DFT results

r2SCAN run on WHfSi in Pnma finished: calculated density = 13.15 g/cc, energy above the convex hull of competing phases = -34 meV atom⁻¹, energy of cohesion = 6.99 eV atom⁻¹, N(E_F) = 0.36 per eV per atom
r2SCAN shifted to the HSE06 gap run on AgSr2F8 in Immm finished: photon energy at which the direct absorption coefficient reaches 1 μm⁻¹ = 2.90 eV, theoretical E_onset − E_g = 0.06 eV, photon energy at which the direct absorption coefficient reaches 10 μm⁻¹ = 2.90 eV, linear absorption coefficient (direct transitions, 589 nm) = 0.00 per μm, ideal solar conversion efficiency of a 0.5 micron thick PV cell without phonon-assisted absorption = 5.8 %
r2SCAN+U and HSE06 run on V2Lu2O7 in P1 (remark: signs depend on the cell's orientation) finished: piezoelectric strain coefficient d31 = 1.8 pC/N, piezoelectric strain coefficient d32 = 2.0 pC/N, piezoelectric strain coefficient d33 = -4.7 pC/N, piezoelectric strain coefficient d34 = 6.5 pC/N, piezoelectric strain coefficient d35 = 7.1 pC/N, piezoelectric strain coefficient d36 = -14.3 pC/N
r2SCAN+rVV10 run on MnTe2 in R-3m (remark: doubtful: it includes the strain energy of another functional's geometry) finished: formation energy from the elements = -0.39 eV atom⁻¹; vs lab value: MnTe2 (Pa-3): formation enthalpy = -125.6 kJ/mol, or -0.4339 eV/atom
r2SCAN run on NaCm(SeO4)2 in P-1 finished: volume per atom = 13.9 Å³ per atom
r2SCAN run on tin selenide (SnSe) in P-43m, spin-unpolarized finished: volume per atom = 27.9 Å³ per atom; vs lab value: SnSe (Fm-3m): volume = 27.27 Å³/atom (diffraction)
r2SCAN run on Ru2TaSc in Pmma finished: abs(C_Q) for Ta = 490 MHz, max. NQR freq. (Ta) = 104 MHz
r2SCAN+U run on LaMnTeO6 in C2/c finished: average electron effective mass = 3.60 mₑ